1. monoclinic NbAlO<sub>4</sub> [C2/m], Mg incorporated on the Al sublattice: r2SCAN with HSE06 band edges (remark: further charges may be stable) emission linewidth at 300 K for electron capture by the 0 charge state 0.69 eV
2. scheelite-type RbIO<sub>4</sub>, Ba incorporated on the Rb sublattice, equilibrated with the crystal's decomposition phases: r2SCAN with HSE06 band edges (remark: further charges may be stable) defect formation energy at mid-gap -0.55 eV
3. V<sub>5</sub>PtTe<sub>12</sub> [Cm]: r2SCAN+rVV10 Te 5p electron count per atom (filled states) 4.3, Te 5p-band center vs. E<sub>F</sub> (occupied states) -2.72 eV
4. C<sub>8</sub>H<sub>6</sub>ClNO [P2<sub>1</sub>/c]: r2SCAN+rVV10 electron effective mass m<sub>e</sub>* at 19° from c 1.2 m_e, m<sub>e</sub>* along b 7.8 m_e, effective electron mass at 19° to the a* axis 9.1 m_e
5. TiWS<sub>2</sub>Se<sub>2</sub> [P-6m2], +1.2% (0001) biaxial strain: r2SCAN+D3(BJ) lattice strain Δd/d<sub>0</sub> of the (0001) planes -0.463 %
6. SnSSe [P2]: DFT-LDA (remark: doubtful: the gap is so narrow that the bands may be crossed or inverted) calculated band gap 0.0 eV; vs experiment: SnSSe (alloy, P-3m1): band gap = 1.59 eV (nanostructure, diffuse reflectance)
7. PtPdCo2Ni2 [Imm2]: DFT (PBEsol) average volume per atom 12 Å³ per atom
8. CoGd<sub>5</sub>Sb<sub>2</sub> [Pnma], 155Gd Mössbauer spectrum: r2SCAN+rVV10 mean isomer shift δ with respect to a source in SmPd<sub>3</sub> 0.34 mm/s
9. ZnPdIrTi [I-4m2]: r2SCAN meta-GGA Ir–Zn nearest-neighbor distance 2.67 Å, Ti–Ir nearest-neighbor distance 2.67 Å, Ti–Pd nearest-neighbor distance 2.67 Å
10. Zn<sub>2</sub>Cs<sub>2</sub>AsP [P-3m1], 2:2 superlattice: DFT (PBEsol) Voigt–Reuss–Hill shear modulus 23.81 GPa, Young's modulus E in the Hill approximation 58.41 GPa, isotropic Poisson ratio (VRH) 0.227, longitudinal wave velocity of the polycrystalline aggregate 3.727 km s⁻¹, transverse wave speed c<sub>T</sub> in a polycrystalline solid 2.216 km s⁻¹, Debye temperature (elastic) 238.6 K
11. delafossite PtCoO<sub>2</sub> (01-12)/chalcopyrite AgGaTe<sub>2</sub> (101) stack: r2SCAN+rVV10 with HSE06 band edges (remark: this method failed a lab check: a barrier's change between two metals on one substrate) n-type barrier height 0.58 eV, p-type barrier height 0.48 eV
12. AlRhBa [Pnma]: r2SCAN meta-GGA Im ε<sub>inter</sub> at ħω = 3 eV 8.8, Im ε<sub>inter</sub> at ħω = 5 eV 3.7
13. SrB<sub>6</sub> [Pm-3m]: r2SCAN meta-GGA single-crystal elastic constant C11 435 GPa, single-crystal elastic constant C12 11.8 GPa, single-crystal elastic constant C44 79.9 GPa
14. PoSe<sub>2</sub> [P-3m1], start: r²SCAN, carriers: holes: G₀W₀@r2SCAN, with spin-orbit coupling where it matters, averaged at 300 K, over all directions G₀W₀ mean hole effective mass m<sub>h</sub>* 0.25 m_e
15. amorphous In41Zn40Hf19 oxide: r2SCAN+rVV10 (remark: a learned potential made the glass) mass per unit volume 7.06 g/cm³
16. MgAgAs-type PtLuSb, (110) surface plane: BEEF-vdW, on RPBE's structures adsorption energy ΔE_O calculated with the BEEF-vdW functional -1.16 eV, adsorption energy ΔE<sub>ads</sub> of OOH calculated with the BEEF-vdW functional 1.72 eV, oxygen adsorption energy minus OOH adsorption energy calculated with the BEEF-vdW functional -2.88 eV